Task: estimate the r2SCAN+U result for the (01-12) surface of PbNiF6 (space group R-3) (ending in F over 2 F).
Answer: filled surface states above valence top 0.25 eV and tensile surface stress averaged over directions 0.1 N/m

Q: What does r2SCAN give for Al2 P2 Sr1 (space group P6₃/mmc, no. 194)?
A: The distance to the next valence band is 1.38 eV.

When ZnAs (Pbca) at ambient pressure is measured, the thermal conductivity is 2 W/(m K) (295 K, total conductivity measured at 2-400 K).
Task: estimate the PET-OMat-S (machine-learned potential) result for orthorhombic zinc monoarsenide (at 16 GPa).
Answer: mean lattice thermal conductivity at 300 K 3.016 W/(m K) and mean lattice thermal conductivity at 300 K with a single isotope of each element 3.035 W/(m K)

Task: estimate the MACE-MPA-0 (machine-learned potential) result for Ba3 S1 (space group Cmme, no. 67).
Answer: energy of formation -0.79 eV/atom

Q: What does r2SCAN+SOC give for Ge2 Np1 Rh2 (space group I4/mmm, no. 139)?
A: The calculated band gap is 0.00 eV.

Q: What does r2SCAN give for Bi1 Li1 O6 Sr3 (space group C2/c, no. 15)?
A: The field gradient Vzz (Li) is 0.108 ×10²¹ V/m², the field gradient's asymmetry (Li) is 0.53, the quadrupole coupling size (Li) is 0.105 MHz, the highest NQR line (Li) is 0.055 MHz, the field gradient Vzz (Bi) is 1.83 ×10²¹ V/m² and the field gradient's asymmetry (Bi) is 0.61.

Q: What does r2SCAN+rVV10 give for AgRhCl4 (space group C2/m)?
A: The volume is 21.8 Å³/atom.

Task: estimate the r2SCAN result for CaAgGa3 (space group I-4m2).
Answer: density 5.971 g/cm³, mean distance to the nearest neighbour 2.679 Å, lattice constant a 4.257 Å, lattice constant c 10.96 Å and mean distance from the Ag site to its 8 nearest neighbours 2.810 Å

Q: What does HSE06 give for Fe1 I1 O6 Ra1 (space group P312, no. 149)?
A: The calculated least direct gap is 3.28 eV and the calculated band gap with spin-orbit coupling is 3.23 eV.

Task: estimate the PET-MAD-S 1.6 (machine-learned potential) result for Cu2 Nb1 Ru1 (space group P4/mmm, no. 123).
Answer: energy of formation -0.01 eV/atom

Q: What does HSE06 give for Ba1 Mo2 O9 Te1(001) surface (space group P2₁, no. 4) (O-terminated, with Te beneath, from the bulk band edges)?
A: The surface ionization energy is 8.78 eV.

Task: estimate the PBEsol+DMFT result for La2Ni2GaAs (space group P-6m2).
Answer: calculated band gap 0.00 eV

Q: What does r2SCAN+U give for Fe1 H2 O10 P3 (space group P2₁/c, no. 14)?
A: The elastic constant (C46) is -6.9 GPa.

Experimentally, GdNbO4 (monoclinic fergusonite, C2/c) has a band gap of 4.93 eV (powder, UV-vis diffuse reflectance).
Task: estimate the HSE06 result for gadolinium niobate (space group I4₁/a, no. 88).
Answer: calculated band gap 5.54 eV

Q: What does r2SCAN+rVV10 give for As8 Be7 Mg5 (space group P2₁/m, no. 11)?
A: The bulk modulus is 76 GPa.

Task: estimate the r2SCAN result for Al1 Ga1 In1 N5 Sc2 (space group Cm, no. 8).
Answer: mean electron mass 0.59 m_e